First-principles data

## zincblende AlAs, +4.5% axial strain along [001] at fixed cross-section
GGA-PBEsol results
theoretical band gap: 1.26 eV
experimental value: unstrained AlAs (cubic, F-43m): band gap = 2.16 eV (indirect)

## KNaTiF$_6$ (#129)
GGA-PBEsol results
theoretical band gap: 4.91 eV

## rhombohedral YOF (#166)
HSE results
theoretical band gap: 6.74 eV
experimental value: band gap = 7.2 eV (powder)

## VSi (P213)
r²SCAN results
V/N: 13.1 Å³ per atom